crystal & symmetry & case & experiment & theory & e-ph coupling constant & conduction-electron mean free path at 300 K [nm] \\
\hline
Ag & Fm-3m & - & electron–phonon coupling constant = 0.11 (tunnelling) & r²SCAN & 0.140 & 49.37 \\
body-centered cubic Nb & - & at 3 GPa & Nb (bcc, Im-3m) at ambient pressure: electron–phonon coupling constant = 1.04 (tunnelling, proximity electron tunneling spectroscopy) & GGA-PBEsol & 1.372 & 2.834 \\
HfRu & Pm-3m & on the lattice of TiRu & - & r²SCAN & 0.126 & 51.56 \\
Mo & Im-3m & - & electron–phonon coupling constant = 0.41 (bcc, by McMillan's formula, from McMillan equation with mu* = 0.13) & GGA-PBEsol & 0.431 & 12.71 \\